At the r2SCAN level, V2Ta3Nb2C7 (R3m) (+1.6% uniaxial strain along [0001]) shows a lattice parameter a of 3.105 angstrom, a c-axis lattice parameter of 53.71 angstrom, a ρ_calc of 10.16 g/cm3, a nearest-neighbor distance averaged over all atoms of 2.186 angstrom, a minimum first-shell distance around V of 2.128 angstrom and a maximum distance from V to its first-shell neighbors of 2.167 angstrom. At the r2SCAN level, Mg2La3Ga9 (C2/m) shows a lattice parameter a of 14.17 angstrom, a b of 10.03 angstrom and a c-axis lattice parameter of 4.349 angstrom. According to r2SCAN, V3PdCu (I4mm) (under biaxial strain of +3% in the (001) plane) has a lattice parameter a of 3.113 angstrom, a c-axis lattice parameter of 14.02 angstrom, a ρ_calc of 7.892 g/cm3, a nearest-neighbor distance averaged over all atoms of 2.597 angstrom, a minimum first-shell distance around V of 2.577 angstrom and a relative change in the (001) interplanar spacing of -3.162 %. At the r2SCAN+D3(BJ) level, Sb2S7 (P-1) (-1% biaxial strain in the (001) plane) shows a lattice parameter a of 6.571 angstrom, a b of 6.587 angstrom, a c-axis lattice parameter of 10.93 angstrom, a ρ_calc of 3.330 g/cm3, a nearest-neighbor distance averaged over all atoms of 2.252 angstrom and a minimum first-shell distance around Sb of 2.357 angstrom. At the r2SCAN level, VMo8 (I4/mmm) shows a lattice parameter a of 9.393 angstrom, a c-axis lattice parameter of 3.134 angstrom, a ρ_calc of 9.833 g/cm3 and a nearest-neighbor distance averaged over all atoms of 2.701 angstrom. According to HSE06, BaInSnH (P3m1) has a lattice parameter a of 4.769 angstrom, a c-axis lattice parameter of 5.434 angstrom, a ρ_calc of 5.770 g/cm3, a nearest-neighbor distance averaged over all atoms of 2.374 angstrom and a mean Ba–neighbor distance (3 nearest neighbors) of 2.787 angstrom. According to r2SCAN, Ga2TeSe2 (P1) has a lattice parameter a of 6.901 angstrom, a b of 6.928 angstrom, a c-axis lattice parameter of 6.939 angstrom, a ρ_calc of 5.111 g/cm3, a nearest-neighbor distance averaged over all atoms of 2.433 angstrom and a minimum first-shell distance around Se of 2.344 angstrom. At the r2SCAN level, ZrAl3-type Pd3In (I4/mmm) (ε_[001] = +1.5%, uniaxial) shows a lattice parameter a of 4.063 angstrom, a c-axis lattice parameter of 15.59 angstrom, a ρ_calc of 11.20 g/cm3, a nearest-neighbor distance averaged over all atoms of 2.807 angstrom, a minimum first-shell distance around In of 2.813 angstrom and a maximum distance from In to its first-shell neighbors of 2.873 angstrom. According to LAK, Pr2Te4O11 (C2/c) has a lattice parameter a of 12.913 angstrom, a b of 5.331 angstrom, a c-axis lattice parameter of 16.632 angstrom and a β of 105.40 °. According to r2SCAN, a S-for-C substitution (S_C) (site 2 of 2) in Zr5C3Sn2 (C2/m) (site fraction 1/9) has a lattice parameter a of 5.893 angstrom, a b of 3.402 angstrom, a c-axis lattice parameter of 17.48 angstrom, a ⟨d⟩ from the doped site to its 6 NNs of 2.498 angstrom and a per-atom volume change ΔV/V_0 of 1.905 %. At the HSE06 level, Mg2V2O7 (P-1) (-3% biaxial strain in the (001) plane) shows a lattice parameter a of 4.773 angstrom, a b of 5.266 angstrom, a c-axis lattice parameter of 11.04 angstrom, a ρ_calc of 3.317 g/cm3, a nearest-neighbor distance averaged over all atoms of 1.732 angstrom and a minimum first-shell distance around O of 1.611 angstrom. When Mg2V2O7 (P-1) is measured, a = 4.928, b = 5.416, c = 10.67 Å (powder X-ray diffraction, on the paper's own axes). When unstrained Mg2V2O7 (triclinic, P-1) is measured, the density is 3.1 g/cm³. According to r2SCANh, LaAu2Ge2 (I4/mmm) has a lattice parameter a of 4.502 angstrom and a c-axis lattice parameter of 10.317 angstrom. Experiment gives it a = 4.422, c = 10.45 Å (ThCr2Si2-type tetragonal, 300 K, powder XRD).